trigonal Al4GaBAs6 [P3m1, #156]
functional: PET-MAD-S 1.6 (machine-learned potential)
cell volume per atom: 21.4 A^3/atom

tetragonal CuNiBaAs2 [I-4m2, #119]
functional: r2SCAN meta-GGA
cell volume per atom: 20.4 A^3/atom

hexagonal W2N (ditungsten nitride) [P63/mmc, #194]
functional: r2SCAN meta-GGA
cell volume per atom: 12.1 A^3/atom

tetragonal CrAsSiO [P4/nmm, #129]
functional: CHGNet 0.3.0 (machine-learned potential)
remark: doubtful: it relaxed to a cell whose proportions differ from the given one's by over 8%
cell volume per atom: 19.5 A^3/atom

Zr3IrPt2Al3 [P-62m]
functional: r2SCAN meta-GGA
cell volume per atom: 17.6 A^3/atom

orthorhombic PuTe2Se [Cmcm, #63]
functional: r2SCAN+rVV10
cell volume per atom: 28.3 A^3/atom

tetragonal Au4TeSe5 [I4/m, #87]
functional: SevenNet-l3i5 (machine-learned potential)
cell volume per atom: 23.1 A^3/atom

EuCrO4(OH) [P21/c]
functional: r2SCAN meta-GGA
cell volume per atom: 12.5 A^3/atom

1T-vanadium(IV) selenide, NM calculation
functional: r2SCAN+rVV10
cell volume per atom: 19.9 A^3/atom

tetragonal ZnCaSr4 [P4/mmm, #123]
functional: AM05
cell volume per atom: 38.7 A^3/atom

tetragonal GaSc2La [P4/mmm, #123]
functional: r2SCAN meta-GGA
cell volume per atom: 24.4 A^3/atom

orthorhombic Ru2Er3Ge3 [Cmcm, #63]
functional: r2SCAN meta-GGA
cell volume per atom: 19.5 A^3/atom

orthorhombic GaHgSbTe [Pmn21, #31]
functional: r2SCAN meta-GGA
cell volume per atom: 31.9 A^3/atom

monoclinic LiSH·H2O [C2/m, #12]
functional: r2SCAN+rVV10
cell volume per atom: 11.4 A^3/atom

tetragonal WNF [P4/nmm, #129]
functional: r2SCAN meta-GGA
cell volume per atom: 11.8 A^3/atom

hexagonal Ag5Sr [P6/mmm, #191], (11-20) in-plane biaxial strain of -1.5%
functional: HSE06 hybrid DFT
cell volume per atom: 22.0 A^3/atom
lab value: unstrained Ag5Sr (P6/mmm): volume 21.29 Å³/atom (diffraction)

monoclinic AgCuSc2O4 [C2/m, #12], pressure: 3 GPa
functional: DFT (PBEsol)
cell volume per atom: 12.8 A^3/atom

tetragonal HfBa3O5 [P4/ncc, #130]
functional: r2SCAN meta-GGA
cell volume per atom: 19.6 A^3/atom

trigonal KCsC8 [P-3m1, #164]
functional: r2SCAN+rVV10
cell volume per atom: 21.0 A^3/atom

tetragonal Rb2GeBr2F4 [I4/mmm, #139]
functional: optB86b-vdW
cell volume per atom: 24.7 A^3/atom

orthorhombic W2BiErO9 [Pnma, #62]
functional: vdW-DF2
cell volume per atom: 14.6 A^3/atom
lab value: volume 13.79 Å³/atom (293 K, diffraction)

cubic ScBaO3 [Pm-3m, #221]
functional: LDA+SOC
cell volume per atom: 13.9 A^3/atom

Ta6FeIn [Pm-3]
functional: r2SCAN meta-GGA
cell volume per atom: 17.6 A^3/atom

Lu2S3 [R-3m], +2% biaxial strain in the (0001) plane
functional: rev-vdW-DF2
cell volume per atom: 25.6 A^3/atom